{"compound": "CdB2O4 (cadmium metaborate)", "space_group": "P63, No. 173", "method": "a hybrid's calculation of manganese's light (HSE06 ΔSCF on r²SCAN+U's structure, scaled to measurement)", "energy of Mn²⁺'s emission [eV]": 2.30}
{"compound": "ZnSr2F6", "space_group": "C2/c, No. 15", "method": "a hybrid's calculation of manganese's light (HSE06 ΔSCF on r²SCAN+U's structure, scaled to measurement)", "energy of Mn²⁺'s emission [eV]": 2.17}